orthorhombic Mn$_2$P (Pnma, No. 62) was studied in r²SCAN, where its energy above the convex hull equals 0.0 meV/atom, its atomization energy per atom equals 3.83 eV per atom, its N(E$_F$) equals 0.25 per eV per atom, its bare Sommerfeld coefficient equals 1.77 mJ/(mol K²) and its ρ$_{calc}$ equals 6.50 g/cm3. In experiments on Mn2P (P-62m), the Sommerfeld coefficient is 23.7 mJ/(mol K²) (by adiabatic calorimetry) and the density is 6.333 g/cm³ (X-ray).
orthorhombic PtInGa (Pnma, No. 62) was studied in r²SCAN, where its energy above the convex hull equals 38 meV/atom, its atomization energy per atom equals 4.22 eV per atom, its N(E$_F$) equals 0.38 per eV per atom, its bare Sommerfeld coefficient equals 2.67 mJ/(mol K²), its ρ$_{calc}$ equals 10.66 g/cm3 and its ΔH$_f$ (incl. SOC) equals -0.567 eV per atom.